* half-Heusler CoSbTi, at 8 GPa: LDA calculated E<sub>gap</sub> 1.18 eV
* rock-salt ScN in Fm-3m, +2.25% biaxial strain in the (001) plane: PBEsol calculated E<sub>gap</sub> 0.00 eV; vs lab value: unstrained ScN (rock salt, Fm-3m): band gap 1.2 eV (ARPES)
* double perovskite BiBr<sub>6</sub>Cs<sub>2</sub>In: HSE06 calculated E<sub>gap</sub> 0.78 eV
* Hg2Ta2O7 in Fd-3m: HSE06 calculated E<sub>gap</sub> 2.09 eV; vs lab value: band gap 1.8 eV (n-type electrode)
* fluoborite (BF<sub>3</sub>Mg<sub>3</sub>O<sub>3</sub>): HSE06 calculated E<sub>gap</sub> 7.59 eV
* 4H-C, [0001] axis strained uniaxially by +1.6%: GW (G0W0@PBEsol) calculated E<sub>gap</sub> 5.90 eV; vs lab value: unstrained C (diamond, Fd-3m): band gap 5.45 eV
* hexagonal N<sub>2</sub>TiW in P-6m2, hexagonal: WC calculated E<sub>gap</sub> 0.00 eV
* tetragonal O<sub>4</sub>Rb<sub>4</sub>Zr in P-42<sub>1</sub>c, tetragonal: HSE06 calculated E<sub>gap</sub> 4.53 eV
* rhombohedral N<sub>3</sub>Na in R-3m, rhombohedral, [11-20] axis strained uniaxially by +2%: PBEsol (remark: doubtful: the cells may differ in a second way, such as a distortion that only some of them made, so their differences needn't come from the stated change) calculated E<sub>gap</sub> 3.97 eV
* RaHfBr6 in R-3: HSE06 calculated E<sub>gap</sub> 3.95 eV
* orthorhombic BaO<sub>3</sub>PdSr in Imm2, orthorhombic: r2SCAN calculated E<sub>gap</sub> 0.63 eV
* cubic TeZn in F-43m, cubic, at 1 GPa: PBEsol calculated E<sub>gap</sub> 1.35 eV; vs lab value: TeZn (F-43m) at ambient pressure: band gap 2.2 eV (approximate)